| Formula | Space group | Case | lab value | Theory | Remark | Result |
|---|---|---|---|---|---|---|
| Cu3O4 | Pm-3n | double counting: following, bands: r2scan, kelvin: 600 | - | r2SCAN+DMFT at 600 K | - | magnetic-ion share of the DMFT DOS at the gap edge where that share is smaller (0 if gapless or if a wide band sets the gap) 0.00 % |
| (C2H5N4)(NO3) | #9 | - | - | r2SCAN+rVV10 shifted to the HSE06 gap | - | zero-frequency electronic refractive index 1.65; high-frequency dielectric constant 2.73; refractive index at 589 nm 1.67; birefringence in the long-wavelength limit 0.185; birefringence at 589 nm 0.195; Abbe's number 44 |
| CrIr2 | #62 | - | - | r²SCAN | - | slope of ln(magnetic moment) vs. ln(volume) 3.63; bulk modulus of elasticity 266 GPa |
| Hf3Lu4O12 | #2 | site: Lu3 | - | an estimate of Ce³⁺'s light (PBEsol ΔSCF and a learned potential's force constants, scaled to measurement) | - | est. Ce(III) 5d-to-4f transition energy in emission 2.61 eV |
| Ge2O7Sr2Zn | #113 | - | band gap = 4.31 eV (powder, 295 K, diffuse reflectance) | GW (G0W0@r2SCAN) | - | theoretical smallest direct gap 6.07 eV; spectral weight of the quasiparticle peak at the VBM 0.79; quasiparticle renormalization factor Z at the CBM 0.85; theoretical band gap including spin-orbit coupling 6.07 eV; theoretical lowest direct energy gap with spin–orbit effects 6.07 eV |
| BaSeS2 | P-421m | at 600 K | - | r2SCAN+rVV10 | - | phonon frequency below which 50% of the heat is carried for a grain size of 100 nm 49 1/cm; phonon frequency below which 90% of the heat is carried for a grain size of 100 nm 93 1/cm |
| IrLaNSi | #129 | - | - | r²SCAN | - | Bader partial charge averaged over La sites 1.81 e; Bader partial charge averaged over Ir sites -1.68 e; Bader partial charge averaged over Si sites 1.93 e; Bader partial charge averaged over N sites -2.06 e |
| Ni2O4Sr | #11 | double counting: following, kelvin: 600 | - | PBEsol+DMFT at 600 K, paramagnetic | - | DMFT band gap in the paramagnetic phase 0.0 eV; largest long-lived local moment along one axis in paramagnetic DMFT 1.10 μB; largest single-axis instantaneous local moment from dynamical mean-field theory 1.51 μB |
| FI2KSn | #11 | 2D sheet, N = 2 layers | - | HSE06+D3 | - | energy of cleavage 0.2 J/m^2 |
| Fe2NiSe4 | #12 | (001)-plane biaxial strain: -2.25% | - | GGA-PBEsol | - | magnetization M 0.2 μB per atom |
| Sn2OF2 | P42/nmc | - | - | r2SCAN shifted to the HSE06 gap | - | zero-frequency electronic refractive index 2.15; high-frequency dielectric constant 4.64; refractive index at 589 nm 2.27; birefringence in the long-wavelength limit 0.017; birefringence at 589 nm 0.015; Abbe's number 13 |
| HfScZn4 | #186 | - | - | GGA-PBEsol | without LO-TO splitting | maximum zone-center phonon frequency (no LO-TO splitting) 269 1/cm |
| C5H13ClN2O2 | #4 | - | - | HSE | - | theoretical VBM–CBM gap 6.7 eV |
| C13H9AgN4O3 | #9 | - | - | r2SCAN+rVV10 shifted to the HSE06 gap | - | zero-frequency electronic refractive index 1.94; high-frequency dielectric constant 3.77; refractive index at 589 nm 2.05; birefringence in the long-wavelength limit 0.553; birefringence at 589 nm 0.675; direct-transition absorption onset at α = 1 × 10⁴ cm⁻¹ 2.74 eV |
| vivianite-type Ni3(PO4)2·8H2O | - | - | - | r2SCAN+U+rVV10 | - | m_e* (DOS) 24 mₑ; conduction-band effective DOS at 300 K 3e+21 cm⁻³; energy difference from the first conduction band to the next with the same spin 0.12 eV; hole effective mass 12 mₑ; in-plane effective mass of holes 8.6 mₑ; density-of-states mass m_d* for holes 11 mₑ |
| (130) AlLuO3 surface | #74 | outermost layer a half-occupied layer of LuO, subsurface O | - | r²SCAN | - | energy of the lowest unoccupied surface state below the CBM 0.75 eV; tensile surface stress τ averaged over in-plane directions 1.1 N/m |
| Ag2HgSnS2Se2 | C2 | - | - | HSE | - | theoretical maximum bandgap in the neighbourhood of the Fermi energy 0.702 eV; theoretical occupied-unoccupied gap 0.702 eV |
| GaN2SnV4 | #187 | - | - | r²SCAN | - | bulk modulus B 122 GPa |
| spinel MgSc2Se4 | Fd-3m | - | - | r²SCAN | - | G-modulus 23 GPa; Young modulus 63 GPa |
| melt-quenched amorphous SiCaBaON (30.9 at.% Si, 10.6 at.% Ca, 2.6 at.% Ba, 17.9 at.% O and 38 at.% N) | - | - | - | r2SCAN+rVV10 | a learned potential made the glass; this method failed its lab check; its conductivities tend to be low | AF thermal conductivity at 100 K 0.417 W/(m K); AF thermal conductivity at 150 K 0.619 W/(m K); AF thermal conductivity at 200 K 0.764 W/(m K); AF thermal conductivity at 250 K 0.870 W/(m K); AF thermal conductivity at 400 K 1.05 W/(m K); AF thermal conductivity at 500 K 1.12 W/(m K) |
| PdTi3V | #46 | - | - | r²SCAN | - | nearest-neighbour V–V distance 2.35 Å; nearest-neighbour bond length d(Ti–Pd) 2.45 Å; nearest-neighbour Ti–Ti distance 2.87 Å |
| SrCaS2 | P4/nmm | at 600 K | - | r2SCAN+rVV10 | - | Λ_median of heat-carrying phonons 18 nm; median speed of heat-carrying phonons 2.9 km s⁻¹; median lifetime of the phonons responsible for heat conduction 6.2 ps |
| Si4Tb2Ti3 | #92 | - | - | r²SCAN | - | bulk modulus B 118 GPa |
| Ag2Al2Se3Te | #5 | free holes | - | r2SCAN + SOC | - | Seebeck coefficient S at T = 900 K and doping concentration 1e+18 cm⁻³ 750 μV/K; Seebeck coefficient S at T = 900 K and doping concentration 1e+19 cm⁻³ 552 μV/K; Seebeck coefficient S at T = 900 K and doping concentration 1e+20 cm⁻³ 356 μV/K; Seebeck coefficient S at T = 900 K and doping concentration 1e+21 cm⁻³ 173 μV/K |